{"formula": "NaNbO3", "sg": "P4mm", "xc": "HSE", "computed smallest direct gap [eV]": 4.031, "observed": "NaNbO3 (Pbcm): smallest direct gap = 4.45 eV (295 K, spectroscopic ellipsometry)"}